LaPtCu4 in F-43m, No. 216
functional: PBEsol
intrinsic resistivity at 300 K: 28 micro-ohm cm

PtAl in P3m1, No. 156
functional: PBEsol
intrinsic resistivity at 300 K: 18 micro-ohm cm
lab value: PtAl (cubic chiral B20 (FeSi type), P213): resistivity 51 μΩ cm (single crystal, 300 K, electrical transport)

VCuAl2 in P4/mmm, No. 123, on the lattice of VPtAl2
functional: PBEsol
intrinsic resistivity at 300 K: 11 micro-ohm cm

LaZrSi3 in P63/mmc, No. 194, on the lattice of LaTaSi3
functional: PBEsol
intrinsic resistivity at 300 K: 24 micro-ohm cm

ScMo in P4/nmm, No. 129
functional: r²SCAN
intrinsic resistivity at 300 K: 19 micro-ohm cm

TiVOs6B16 in P-6m2, No. 187
functional: r²SCAN
intrinsic resistivity at 300 K: 14 micro-ohm cm

TiW in Amm2
functional: r²SCAN
intrinsic resistivity at 300 K: 28 micro-ohm cm